DFT results

Ba2CrF6 [Cmce] / r2SCAN+U / average partial charge on barium by Bader partitioning: 1.72 e / average partial charge on chromium by Bader partitioning: 1.56 e / average partial charge on fluorine by Bader partitioning: -0.83 e
YPt8P2 [C2/m, monoclinic] / r²SCAN / E_form: -0.71 eV per atom
TiSe2O5 [C2/c, monoclinic] / r2SCAN+U+rVV10 / volume: 13.9 Å3/atom
TaNbCS2 [P3m1, trigonal] / r2SCAN+rVV10 / calculated band gap including spin-orbit coupling: 0.00 eV
Na2Th(PO4)2 [C2/c, monoclinic] / r²SCAN / 2p-projected electron count per O site in the occupied bands: 5.0 / occupied O 2p band center relative to the valence band maximum: -2.41 eV
Pd7Cu4Ag [C2/m, monoclinic] / r²SCAN / E_form: -0.06 eV per atom
SiGeO4 [Cc], +0.8% biaxial strain in the (001) plane / PBEsol / E(ε) − E(0): 0.395 meV atom⁻¹ / ⟨σ_∥⟩ (tension positive): 0.513 GPa
Zr2Au [I4/mmm, tetragonal] / r²SCAN / bulk resistivity times mean free path along the axis where the product is largest: 21.6 ×10⁻¹⁶ Ω m²
AgY4Ga3 [P4/mmm, tetragonal] / PET-OMat-S (machine-learned potential) / lowest optical-branch frequency at the BZ center (negative for an imaginary mode): 40.99 cm⁻¹
AgZnAuSiTe4 [I-4, tetragonal], temperature: 600, bands: hse06, carriers: holes, doping: 19 / perturbation theory (r2SCAN) / high-frequency dielectric constant used as input to AMSET: 11.6
LaCuGe [P6_3/mmc, hexagonal] / r²SCAN / volume-normalized absorption cross section of a small nanosphere in water (400–700 nm): 15 μm²/μm³ / volume-normalized absorption cross section of a small nanosphere in water (700–1350 nm): 5.0 μm²/μm³
FeZn15 [P-6m2, hexagonal] / r²SCAN / theoretical density: 7.77 g/cm³
Ta3In [P4/mmm, tetragonal], under biaxial strain of +1.2% in the (100) plane / rev-vdW-DF2 / lowest optical-branch frequency at the BZ center (negative for an imaginary mode): 103.1 cm⁻¹
Ba2In3GaO8 [P3, trigonal] / HSE06 / theoretical density: 5.229 g/cm³ / mean nearest-neighbour (NN) spacing: 2.075 Å / a: 5.653 Å / lattice constant c: 9.371 Å / average nearest-neighbor distance at the 4-coordinate In site: 2.027 Å
Pt12Sn3Bi [P4/mmm, tetragonal] / r²SCAN / bulk resistivity times mean free path along the axis where the product is largest: 59.8 ×10⁻¹⁶ Ω m²
InAlP2 [R3m, rhombohedral], under biaxial strain of +3% in the (11-20) plane / PBEsol (remark: doubtful) / average electronic part of the relative permittivity: 9.900 / long-wavelength refractive index n_∞ averaged over polarisation directions: 3.147; vs experimental value: InAlP2 (alloy, F-43m): refractive index 2.9251 (film, at 1735.21 nm, spectroscopic ellipsometry at 1.735 µm)
W2N3 [P63/mmc], double counting: following, bands: r2scan, kelvin: 600 / r2SCAN+DMFT at 600 K / share of the density of states projected onto magnetic ions at the poorer gap edge in dynamical mean-field theory (0 if there is no gap or a wide band sets it): 0.00 %
MgSnF6 [R-3], holes / HSE06+SOC (remark: The holes are so heavy that they may hop rather than move in bands, which the calculation assumes) / maximum power factor per unit relaxation time (PF/τ) at 300 K: 18 ×10¹⁰ W/(m K² s) / maximum power factor per unit relaxation time (PF/τ) at 600 K: 19 ×10¹⁰ W/(m K² s) / maximum power factor per unit relaxation time (PF/τ) at 900 K: 17 ×10¹⁰ W/(m K² s)
Pd3In2Bi2 [R-3m, rhombohedral] / r2SCAN+rVV10 / Bi quadrupolar coupling constant C_Q (absolute value): 350 MHz / highest nuclear quadrupole resonance frequency of bismuth: 58.4 MHz
Co2TiGa [P4/mmm, tetragonal] / r²SCAN / Co-3d N(E_F) per eV per Co atom: 0.20 / Ti-3d N(E_F) per eV per Ti atom: 0.38 / Ga-4s N(E_F) per eV per Ga atom: 0.025 / Ga-4p N(E_F) per eV per Ga atom: 0.11
Ba2Mg2B2TeO10 [Cmce, orthorhombic], T = 600 K / r²SCAN / a-axis phonon thermal conductivity κ_ph: 2.0 W/mK / lattice thermal conductivity along the b axis: 1.6 W/mK / c-axis lattice thermal conductivity: 1.5 W/mK
Ce2Pt3ZnSi4 [P-4m2, tetragonal] / r²SCAN / calculated band gap: 0.00 eV
BeAl2GeAs4 [I-42m, tetragonal] / DD-r2SCANH with spin-orbit coupling / lowest direct band-to-band transition energy minus band gap in DD-r2SCANH: 0.41 eV
Ca2TaMoO6 [P21/c], at 600 K / r2SCAN+U / intragrain lattice thermal conductivity along a for a grain size of 100 nm: 2.8 W/mK / κ_L along b in a single 100 nm grain: 2.7 W/mK / intragrain lattice thermal conductivity along c for a grain size of 100 nm: 2.8 W/mK